Calculated properties

HSE06 with spin–orbit coupling predicts that holes in tetragonal NbO(PO<sub>4</sub>) [P4/n] has a thermopower at 300 K for a doping level of 1e+18 cm⁻³ of 743 uV/K, a thermopower at 300 K for a doping level of 1e+19 cm⁻³ of 545 uV/K, a thermopower at 300 K for a doping level of 1e+20 cm⁻³ of 348 uV/K and a thermopower at 300 K for a doping level of 1e+21 cm⁻³ of 160 uV/K. r²SCAN predicts that tetragonal ZnCdTe<sub>2</sub> [P-4m2] (superlattice, 1/1 stacking) has a lattice thermal conductivity at 300 K, averaged over x, y and z of 6.551 W m-1 K-1, a lattice thermal conductivity perpendicular to the c axis at 300 K of 6.877 W m-1 K-1, a κ<sub>L</sub>,c(300 K) of 5.901 W m-1 K-1 and an average κ<sub>L</sub> at 300 K (isotopically pure) of 6.720 W m-1 K-1. In experiments on Cd0.5Zn0.5Te (alloy, F-43m), the thermal conductivity is 2.473 W/(m K) (295 K, photopyroelectric diffusivity and effusivity). r²SCAN gives BiSnSbO6 [P312] a dimensionless Fröhlich parameter α (electrons) of 1.97, a large-polaron binding energy E<sub>p</sub> (electrons) of 108.5 meV, an electron large-polaron effective mass of 0.672 mₑ, a hole Fröhlich coupling constant α of 2.35, a large-polaron binding energy E<sub>p</sub> (holes) of 130.4 meV and a Fröhlich polaron mass for holes of 1.060 mₑ. G0W0@r²SCAN predicts that Ag2HgSiSeS3 [Cm] has a smallest vertical quasi-particle gap at the G₀W₀ level with an r²SCAN reference of 1.60 eV and an offset of the smallest direct gap above the band gap in G0W0 starting from r2SCAN of 0.15 eV. r²SCAN predicts that orthorhombic Y<sub>2</sub>NiPd [Pmn2<sub>1</sub>] has a bandwidth of hyperbolic dispersion of 0.00 eV and an average interband ε₂ between 800 and 2500 nm of 36. r²SCAN+U gives the (010) surface of ZnVP2O7 [P21/c] (ending in Zn over V) an offset of the empty surface band minimum below the bulk CBM of 1.05 eV and a mean in-plane tensile surface stress of -0.5 N/m. HSE06 predicts that hexagonal Bi<sub>2</sub>Ge<sub>3</sub>O<sub>9</sub> [P6<sub>3</sub>/m] has a theoretical band gap of 4.53 eV. r²SCAN shifted to the HSE06 gap gives tetragonal Sr<sub>3</sub>Cu<sub>2</sub>Fe<sub>2</sub>O<sub>5</sub>Se<sub>2</sub> [I4/mmm] an ordinary refractive index at 589 nm of 2.59 and a n (E ∥ c, λ = 589 nm) of 2.63. r²SCAN gives cubic NbFe [Pm-3m] an occupation n_4d per Nb atom of 4.3, a band center ε_4d − E<sub>F</sub> of occupied Nb states of -2.57 eV, an occupation n_3d per Fe atom of 6.8 and a band center ε_3d − E<sub>F</sub> of occupied Fe states of -2.18 eV. r²SCAN predicts that hexagonal Ti<sub>6</sub>RhP<sub>2</sub> [P-62m] (remark: metallic, and in good metals electrons carry most of the heat) has a B/G ratio of 1.99, a longitudinal speed of sound of 6.97 km s⁻¹, a transverse wave speed c<sub>T</sub> of 3.82 km s⁻¹, a Debye velocity of 4.26 km s⁻¹, a Θ<sub>D</sub> of 512 K and a minimum lattice contribution to the thermal conductivity of 1.3 W m-1 K-1. HSE06 predicts that monoclinic Cr<sub>3</sub>O(PO<sub>4</sub>)<sub>3</sub> [P2<sub>1</sub>/m] has a maximum absolute local magnetic moment on Cr (atomic-sphere integration) of 2.34 Bohr magnetons and a maximum absolute local magnetic moment on O (atomic-sphere integration) of 0.20 Bohr magnetons. r²SCAN predicts that L12 CoNi<sub>3</sub> has a ħω_p (intraband, unscreened) of 7.08 eV, a lowest volume plasmon energy E<sub>p</sub> of 11.59 eV, a −ε<sub>1</sub>/ε<sub>2</sub> at 633 nm of 0.66, a solar energy absorption of an opaque layer of 26 %, a fraction of daylight transmitted by a 10-nm-thick film of 19 % and an average interband ε₂ between 800 and 2500 nm of 38. r²SCAN predicts that monoclinic Mg<sub>8</sub>NiPt<sub>2</sub> [C2/m] has an absorption cross section per unit volume of a small sphere in water from 400 to 700 nm of 19 μm²/μm³ and an absorption cross section per unit volume of a small sphere in water from 700 to 1350 nm of 3.8 μm²/μm³. r²SCAN gives rhombohedral Mn<sub>4</sub>Co<sub>8</sub>Ga<sub>3</sub>Si [R-3m] a minimum cobalt–silicon bond distance d<sub>min</sub> of 2.37 Å, a minimum manganese–cobalt bond distance d<sub>min</sub> of 2.39 Å and a minimum cobalt–gallium bond distance d<sub>min</sub> of 2.45 Å. r²SCAN+rVV10 gives orthorhombic InS (010)/SnSe (111) (Cmcm) a work of separation W<sub>sep</sub> of 1.01 J/m2, a d<sub>min</sub> (film–substrate) of 2.55 Å and an interfacial dipole shift of 1.35 eV. r²SCAN predicts that rhombohedral Sc<sub>3</sub>MgNi<sub>4</sub> [R-3m] has an imaginary dielectric function ε<sub>2</sub> (interband only) at 3 eV of 12 and an imaginary dielectric function ε<sub>2</sub> (interband only) at 5 eV of 10. r²SCAN+D3(BJ) predicts that tetragonal GeP [I4mm] has a near-Fermi-level density of states (DOS, window half-width ≈ 0.2 eV) of 0.188 states/eV per atom, a mean carrier speed at the Fermi energy of 15.75 10⁵ m/s and a relative energy vs. the P-3m1 polymorph of 43.06 meV per atom. HSE06 gives trigonal RbInPaCl<sub>6</sub> [P-31c] a theoretical smallest direct band-gap energy E<sub>g</sub>,dir of 3.27 eV. r²SCAN+SOC gives Pb substituting for Si in Mn5Si3-type Zr5Si3 [P63/mcm] (5.56% Pb) a near-Fermi-level density of states (DOS, window half-width ≈ 0.4 eV) of 0.490 states/eV per atom. r²SCAN+U gives rhombohedral FeScIn<sub>2</sub>O<sub>6</sub> [R3] (at a temperature of 600 K) a lattice contribution to the thermal conductivity parallel to a of 5.3 W m-1 K-1, a b-axis lattice thermal conductivity of 5.3 W m-1 K-1 and a κ<sub>L</sub>,c of 5.2 W m-1 K-1. r²SCAN gives AgNbS3 [Cmcm] a CIE 1976 lightness of 69, a CIELAB a* (+ red, − green) of 0.00, a CIELAB yellow-blue coordinate b* of -3 and a colour coordinate C* (CIELAB) of 3. r²SCAN predicts that tetragonal Zr<sub>4</sub>FePt [P4/mcc] has a slope of ln(magnetic moment) vs. ln(volume) of 2.47 and a bulk modulus of 116 GPa. r²SCAN predicts that hexagonal Zr<sub>2</sub>Mn<sub>3</sub>Al [P6<sub>3</sub>/mmc] has a ħω_p of 1.95 eV, a root-mean-square Fermi velocity of 1.94 ×10⁵ m/s, a resistivity–mean free path product (ρλ) of 26.7 ×10⁻¹⁶ Ω m², a lowest Drude plasma frequency of 1.90 eV, a highest plasma frequency ω<sub>p</sub> in any direction of 2.05 eV and a figure of merit ρλ along the optimal transport axis of 22.7 ×10⁻¹⁶ Ω m². r²SCAN gives rhombohedral Mg<sub>3</sub>Ag<sub>4</sub>Ga [R-3m] a ħω_p (intraband, unscreened) of 7.60 eV, a minimum unscreened ħω_p over polarizations of 7.26 eV, a lowest volume plasmon energy E<sub>p</sub> of 8.99 eV, a −ε<sub>1</sub>/ε<sub>2</sub> at 633 nm of 0.34, a solar energy absorption of an opaque layer of 25 % and a fraction of daylight transmitted by a 10-nm-thick film of 18 %. r²SCAN gives Sc6Rh2In [Immm] a resistivity × MFP, worst axis of 41.8 ×10⁻¹⁶ Ω m² and a spin polarization of the current of -4 %. r²SCAN with spin–orbit coupling predicts that tetragonal Ba<sub>2</sub>MnTaO<sub>6</sub> [I4/mmm] has a magnetocrystalline anisotropy energy per unit volume of 0.95 MJ/m³ and a magnetocrystalline anisotropy energy of 0.80 meV per magnetic atom. r²SCAN+U+rVV10 predicts that RbTlMn2Br8 [P-3] has an absolute value of the spin moment μ<sub>S</sub> at the Mn site (SOC included) of 4.35 Bohr magnetons. r²SCAN predicts that orthorhombic Y<sub>4</sub>Ru<sub>3</sub>Rh [Pmmm] has a heat of formation of -0.45 eV per atom. r²SCAN+U gives rhombohedral Fe<sub>3</sub>Sb(PO<sub>4</sub>)<sub>6</sub> [R3] a net spin magnetic moment including spin–orbit interaction of 9.00 μB per formula unit. r²SCAN+U predicts that triclinic Al<sub>9</sub>CrO<sub>12</sub>(BO<sub>3</sub>)<sub>2</sub> [P1] (remark: without LO-TO splitting) has a top zone-centre optical mode of 1401 1/cm. r²SCAN+U predicts that Rb7DyFe6O2(PO4)8 [P-1] has an occupation n_3p per P atom of 1.0, a band center ε_3p − E<sub>VBM</sub> of occupied P states of -5.25 eV, an occupation n_2p per O atom of 5.1 and a band center ε_2p − E<sub>VBM</sub> of occupied O states of -2.97 eV. GGA-PBEsol gives cubic Ca<sub>3</sub>Ir<sub>4</sub>Sn<sub>4</sub> [I-43m] a bulk modulus of 111 GPa.